[r²SCAN with HSE06 band edges] BiMgVO5 (P21/c, no. 14), vacancy on the Bi sublattice, growth conditions giving the lowest defect formation energy (remark: further charges may be stable): formation energy with Fermi level in mid gap = 3.45 eV
[DFT-r2SCAN] BaSn(PO4)2 (C2/m, no. 12): volume = 14 Å³ per atom; vs experiment: volume 14.13 Å³/atom (293 K, diffraction)
[r²SCAN+U+rVV10] FeTe3O7Cl (P21/c, no. 14): electrons per atom (filled shells, Fe 3d) = 5.7, band centre from the valence band top (filled shells, Fe 3d) = -5.72 eV, electrons per atom (filled shells, Te 5s) = 1.4, band centre from the valence band top (filled shells, Te 5s) = -8.18 eV, electrons per atom (filled shells, Te 5p) = 1.8, band centre from the valence band top (filled shells, Te 5p) = -4.40 eV
[DFT-HSE06] a-O0.6667Ti0.3333, substitutional Si impurity at the Ti site (remark: this method failed its lab check; a learned potential made the glass; the carrier often lies away from the defect): standard deviation over sites of the transition level above valence band (0/-1) = 0.08 eV, standard deviation over sites of the transition level above valence band (-1/-2) = 0.07 eV
[r²SCAN+rVV10] C11H11NOS2 (P-1, no. 2): energy above hull = 180 meV/atom, cohesive energy = 4.87 eV/atom, density = 1.51 g/cm³
[r²SCAN+rVV10] CdZn2Se3 (Cc, no. 9): highest mode slope = 6.8 cm-1/GPa, highest mode Gruneisen parameter = 1.90, least Gruneisen parameter of modes from 50 cm-1 = -1.7, bulk modulus = 63 GPa
[DFT-r2SCAN] BaAl3 (Pmma, no. 51): interband ε2 (3 eV) = 17, interband ε2 (5 eV) = 3.5
[DFT-r2SCAN] GdTa3O9 (C2/m, no. 12), temp. 300 K: lattice thermal conductivity within one 100 nm grain (a) = 3.0 W/(m K), lattice thermal conductivity within one 100 nm grain (b) = 4.3 W/(m K), lattice thermal conductivity within one 100 nm grain (c) = 3.1 W/(m K)
[DFT-r2SCAN] Ca2MgNP (P4/mmm): lowest optical phonon at the zone centre (negative if imaginary) = -49.30 cm⁻¹
[strained cells' levels (r²SCAN, without spin-orbit coupling)] ThNiSn (F-43m, no. 216): holes' deformation potential = 1.0 eV
[DFT-r2SCAN] LuAgSn (P-62m, no. 189), (10-10) face, terminated by Sn over Lu and, on the other side, terminated by Ag over LuAgSn: mean surface energy = 1.27 J/m², mean tensile surface stress averaged over directions = 0.9 N/m
[DFT-HSE06] ZrAsS (Immm): calculated band gap = 0.0 eV
[r²SCAN+SOC] TaCl4 (C2/m, no. 12) (remark: The undoped crystal's own electrons and holes change the coefficient by 10 μV/K or more up to 10¹⁹ per cm³ at 900 K, and the second set's often at heavier doping and lower temperature too. Those values, of which some even have their sign reversed, hang on the gap, and on giving electrons and holes the same relaxation time. r2SCAN usually makes a gap too narrow. HSE06 gives these bands a gap of 2.09 eV; The holes are so heavy that they may hop rather than move in bands, which the calculation assumes): undoped Seebeck coefficient (best conducting, 900 K) = -827 μV/K, undoped Seebeck coefficient (second, 900 K) = -772 μV/K, undoped Seebeck coefficient (third, 900 K) = -806 μV/K
[DFT (LDA)] Co2PtPdSi2 (P-4m2, no. 115): density of states within about 0.4 eV of the Fermi level = 0.649 states/eV per atom
[DFT-HSE06] AgInHfS3 (Cmcm), (110) surface, 10.5 Å film: surface electron affinity = 4.1 eV
[TPSS] Ga2Al3P5 (R3m, no. 160), (11-20) face, 7.7 Å thick film (remark: doubtful: it includes the strain energy of another functional's geometry): surface energy = 0.8 J/m²